Calculated properties

Crystal, Space group, System, measured, Functional, Calculated band gap [eV]
Nb2CoNiSi4, "Pm, No. 6", -, -, r²SCAN, 0.00
La3CuAl2O9, "P-3m1, No. 164", -, -, HSE, 2.45
HfTiGe4, "Amm2, No. 38", (001) in-plane biaxial strain of -1.2%, -, HISS+SOC, 0.00
Sc12Fe6Zn, "Im-3, No. 204", -, -, r²SCAN, 0.00
Cs2PdSe2, Immm, -, -, HSE, 1.89
Pd7In, "I4/mmm, No. 139", -, -, r²SCAN, 0.00
HfW3Se7Te, "P3m1, No. 156", -, -, r2SCAN+D3(BJ), 0.00
HfRu5Si4, "P4/mmm, No. 123", -, -, LDA, 0.00
Mg2Au3Ag4, "C2/m, No. 12", "(001)-oriented surface, 8.1 Å thick layer", -, HSE12s+SOC, 0.00
La2Mg16Bi, "R3m, No. 160", -, -, r²SCAN, 0.00
Cr4Fe2AlGa, "Pmmn, No. 59", "under biaxial strain of -3% in the (010) plane, other dimensions fixed", -, GGA-PBEsol, 0.00
cubic antiperovskite Ca3GeO, Pm-3m, -, "Ca3GeO (Imma): band gap = 0.8 eV (powder, diffuse reflectance)", r²SCAN, 0.24
LaP7, "P21/c, No. 14", -, -, DD-r2SCANH with spin-orbit coupling, 1.38
Ni4AgS8, "F-43m, No. 216", -, -, GGA-PBEsol, 0.00
Cu2TcI6, "R-3, No. 148", -, -, HSE, 1.15
ScAlCO, P63mc, -, -, GW (G₀W₀@r2SCAN), 2.58